Computed values

Ag2MgGeTe4 (space group I-4), neutral Ag vacancy; r2SCAN+rVV10; net magnetic moment of the vacancy supercell relative to the pristine supercell: 0.00 μ_B
LaSc2Ag (space group P4/mmm); r2SCAN; partial DOS of La 5d states at EF per eV and La atom: 0.90; partial DOS of La 4f states at EF per eV and La atom: 0.11; partial DOS of Sc 3d states at EF per eV and Sc atom: 1.07; partial DOS of Ag 4d states at EF per eV and Ag atom: 0.10
SbB2O3F3 (space group Cm, No. 8); HSE06; calculated band gap: 5.33 eV
ordered CaPd2Sn0.5Ge0.5Si (space group P4mm, No. 99), superlattice with 2/2 periodicity; PBEsol; E_f: -0.77 eV atom⁻¹
Sr3Ir2In3 (space group C2/m, No. 12), Ir-193 Mossbauer data; r2SCAN; Ir Mössbauer isomer shift with respect to iridium metal: 0.96 mm/s
Ag2CuF6 (space group P21/c); r2SCAN; site-projected magnetic moment of Ag: 0.39 μ_B; site-projected magnetic moment of Cu: 1.13 μ_B
TiIrAg2 (space group P4/mmm, No. 123); r2SCAN; E_f: -0.07 eV atom⁻¹
silver(III) oxide (Ag2O3) (space group Fdd2, No. 43); r2SCAN; Fröhlich binding energy for holes: 19 meV; Fröhlich binding energy for electrons: 10 meV
C12H4B2Br2Cl4 (space group C2/c, No. 15); r2SCAN+rVV10; mean atomic volume: 14.6 Å^3/atom [experiment: volume = 15.10 Å³/atom (173 K, diffraction)]
La3GaAl3 (space group P-1, No. 2), lanthanum-site barium (14-fold site), substitution level 1/12; r2SCAN+SOC (remark: doubtful: the cells may differ in a second way, such as a distortion that only some of them made, so their differences needn't come from the stated change); DOS within ~0.4 eV of EF: 0.757 states/eV per atom
C16H6O10V2 (space group I4122); r2SCAN+rVV10; nearest-neighbour H–C distance: 1.08 angstrom; nearest-neighbour C–O distance: 1.26 angstrom; shortest C–C distance: 1.39 angstrom; nearest-neighbour V–O distance: 1.79 angstrom
glassy Ti–Al–Bi–Nb–O (24.7 at.% Ti, 5.8 at.% Al, 2.1 at.% Bi, 1.7 at.% Nb and 65.6 at.% O); r2SCAN (remark: a learned potential made the glass); εs: 26.861
Ni4ZnB (space group Immm); r2SCAN; color coordinate L*: 82; a*: 0.00; b*: 10; colour coordinate C* (CIELAB): 10
glassy Si–La–O (22.1 at.% Si, 13.5 at.% La and 64.4 at.% O); r2SCAN+rVV10 (remark: a learned potential made the glass); Cahill-Pohl minimum thermal conductivity at 300 K: 0.88 W m-1 K-1; high-temperature limit of the Cahill-Pohl minimum thermal conductivity: 0.98 W m-1 K-1; longitudinal sound velocity: 4.97 km/s; transverse speed of sound: 2.65 km/s
CsInCl3 (space group I4/m); B3LYP; calculated smallest direct gap: 3.82 eV [experiment: optical gap = 2.9 eV (charge-ordered distorted double perovskite, 300 K, optical absorbance in diamond anvil cell)]
SrMgAgGa2 (space group Imm2, No. 44); r2SCAN; reflectance trough wavelength: 650 nm; reflectivity at the dip: 49 %
ordered ZnSn0.5Ge0.5N2 (space group I-4, No. 82); r2SCAN+SOC (remark: The undoped crystal's own electrons and holes change the coefficient by 10 μV/K or more up to 10¹⁸ per cm³ at 900 K, and the second set's often at heavier doping and lower temperature too. Those values hang on the gap, and on giving electrons and holes the same relaxation time. r2SCAN usually makes a gap too narrow. HSE06 gives these bands a gap of 2.03 eV); S (undoped, 900 K): -449 μV K⁻¹
Gd2O3(110) [Ia-3] with a RbYS2(11-20) [R-3m] overlayer; r2SCAN+rVV10; W_sep: 0.988 J m-2; minimum distance across the interface d_min: 2.15 angstrom; interface dipole barrier: 0.672 eV
Mg3ZnSn3 (space group Cmmm, No. 65); r2SCAN; reflectance at 450 nm: 70 %; reflectance at 550 nm: 68 %; reflectance at 633 nm: 76 %; reflectance at 650 nm: 79 %
Ho3SnN (space group Pm-3m, No. 221); r2SCAN+rVV10 (remark: 4f moments left out); magnetic moment per atom: 0.00 μ_B/atom
Cs2SbF6 (space group Fm-3m, No. 225); PBEsol; compression modulus: 14 GPa
LiAg2VO4 (space group I-4, No. 82); r2SCAN+SOC; spin splitting of the valence band: 50 meV; conduction-band spin splitting: 0.00 meV
Ti2Te (space group P6_3/mmc, No. 194); PBEsol; E_f: -0.34 eV atom⁻¹
LuOsB2 (space group Pnma, No. 62); r2SCAN; N(EF): 0.34 per eV per atom